## Ca3OTe2 [#15]
r²SCAN+rVV10 shifted to the HSE06 gap results
E_onset (direct absorption, α = 1/μm): 3.42 eV
computed blueshift of the absorption onset from the bandgap: 0.22 eV
E_onset (direct absorption, α = 10/μm): 3.89 eV
direct-transition absorption coefficient α(589 nm): 0.00 per μm
limiting efficiency of a 0.5-micrometre-thick solar cell based on the direct absorption spectrum: 1.6 %

## BaMg2Ag3 [#63]
r²SCAN results
distance between the nearest magnesium and silver atoms: 2.78 Å
shortest Ag–Ag distance: 2.80 Å
distance between the nearest barium and silver atoms: 3.46 Å

## β-NbPd3 [Pmmn]
r²SCAN results
⟨q_Bader⟩(Nb): 1.50 e
⟨q_Bader⟩(Pd): -0.50 e

## Mg2CdSeS2 [Cmc21]
r²SCAN+rVV10 results
incompressibility: 58 GPa

## V6Pd2CuAu [#38], -3% uniaxial strain along [001]
vdW-DF3-opt2 results
electronic density of states near the Fermi level (within about 0.2 eV): 0.867 states/eV per atom
energy relative to the unstrained structure: 3.123 meV/atom
longitudinal stress in uniaxial tension (+) or compression (−): -2.618 GPa

## LuCo3 [#166]
DFT-LDA results
ΔE_f: -0.26 eV per atom

## In3AlN4 [Cm], In vacancy, site 2a at 0.24 0 0.91
r²SCAN with HSE06 band edges results
remark: further charges may be stable
zero-phonon transition energy for hole capture by the q = +1 defect: 0.72 eV
Franck–Condon shift for hole capture at charge +1: 0.62 eV
mean phonon energy of the q → q + 1 hole-capture transition with q = +1: 49 meV
classical hole capture barrier from the configuration coordinate diagram (initial charge +1): 0.00 eV

## ZnSe2O5 [#60], electrons as charge carriers
HSE06 + SOC results
(S²σ/τ)_max at room temperature: 5.7 ×10¹⁰ W/(m K² s)
(S²σ/τ)_max at T = 600 K: 12 ×10¹⁰ W/(m K² s)
(S²σ/τ)_max at T = 900 K: 17 ×10¹⁰ W/(m K² s)

## TiCoPt2 [#123], (111)-oriented surface
learned potential, on a structure that it relaxed and DFT didn't results
E_ads of OH (MLIP energy and geometry, no DFT relaxation): -0.78 eV
E_ads of CO (MLIP energy and geometry, no DFT relaxation): -1.54 eV
MLIP adsorption energy difference (OH minus CO) on an MLIP-relaxed structure without DFT relaxation: 0.77 eV

## PdF2-type MgF2, hole transport
HSE06 + SOC results
remark: The holes are so heavy that they may hop rather than move in bands, which the calculation assumes
Seebeck coefficient α for a doping density of 1e+18/cm³ at room temperature: 809 uV/K
Seebeck coefficient α for a doping density of 1e+19/cm³ at room temperature: 611 uV/K
Seebeck coefficient α for a doping density of 1e+20/cm³ at room temperature: 414 uV/K
Seebeck coefficient α for a doping density of 1e+21/cm³ at room temperature: 226 uV/K

## BiRuTe [#14]
r²SCAN results
elastic stiffness constant C11: 196 GPa
elastic stiffness constant C12: 61.1 GPa
elastic stiffness constant C13: 58.8 GPa
elastic stiffness constant C22: 233 GPa
elastic stiffness constant C23: 51.2 GPa
elastic stiffness constant C33: 196 GPa

## Mn4SiO7 [#173], at 600 K
r²SCAN+U results
frequency below which phonons contribute 50% of κ_L: 67 1/cm
frequency below which phonons contribute 90% of κ_L: 261 1/cm

## PtCd2In [#123]
MACE-MPA-0 (machine-learned potential) results
remark: without LO-TO splitting
highest Γ-point phonon frequency: 147 1/cm

## Y3GaOS [#11]
r²SCAN results
free-carrier plasma frequency: 2.45 eV
Fermi-surface rms average of v_F: 4.12 ×10⁵ m/s
bulk resistivity × electron mean free path: 35.0 ×10⁻¹⁶ Ω m²
lowest plasma frequency ω_p: 1.56 eV
largest principal plasma frequency: 2.93 eV
ρλ along the most favorable axis: 27.7 ×10⁻¹⁶ Ω m²

## Ba3SrBi2O9 [#164]
r²SCAN results
incompressibility: 99 GPa

## NaSrBiCl6 [#163]
r²SCAN+rVV10 results
density-of-states mass of conduction electrons: 4.1 m_0
effective conduction band density of states (300 K): 2.1e+20 per cm³
gap to the next-higher conduction band: 0.00 eV
effective mass (holes): 16 m_0
density of states effective mass of holes: 15 m_0
effective DOS N_v (T = 300 K): 1.4e+21 per cm³

## CuAl2-type FeGe2, j: 0.41, double counting: fixed, bands: pbesol, kelvin: 600
PBEsol+DMFT at 600 K with J = 0.41 eV and a fixed double counting, paramagnetic results
computed paramagnetic-phase band gap from dynamical mean-field theory: 0.0 eV
DFT+DMFT mass enhancement factor: 1.80
linear specific-heat coefficient γ (DMFT, per f.u.): 22.0 mJ/(mol K²)
largest long-lived local moment along one axis in paramagnetic DMFT: 0.60 μ_B
largest DMFT instantaneous local moment m_inst along the spin quantisation axis: 1.66 μ_B
experiment: FeGe2 (I4/mcm): band gap 0 eV (metallic, no gap)

## CsRb2Tl3Br6 [#12]
HSE results
computed smallest direct gap: 4.10 eV
computed E_gap with SO coupling: 3.77 eV
computed smallest same-k valence-to-conduction gap with SOC: 3.88 eV

## TaGeAs [#129]
r²SCAN+rVV10 results
atomic volume: 16.8 Å³/atom

## InGaAsSb [#123]
SCAN results
atomic volume: 23.2 Å³/atom

## RhNiIn2 [#225]
r²SCAN results
electronic density of states near the Fermi level (within about 0.2 eV): 0.615 states/eV per atom
average Fermi velocity: 5.553 10⁵ m/s
direction-averaged ω_p: 6.217 eV
ρ_0λ averaged over transport directions: 8.480 10⁻¹⁶ Ω m²

## InGaP2 (001) [zincblende (100)] grown on CdSnP2 (100), fit 4
HSE results
remark: not checked against measurements
barrier height for holes going from the film to the substrate: -0.03 eV
barrier height for electrons going from the substrate to the film: 0.56 eV

## V2OF5 [P1]
r²SCAN+U results
incompressibility: 30 GPa

## Ag2CdGeTe3Se [#8], substitutional F on the Se site
r²SCAN+rVV10 with HSE06 band edges results
charge-state transition level (1+/1-) referenced to the VBM: 0.37 eV
charge-state transition level (1+/1-) under the CBM: 0.27 eV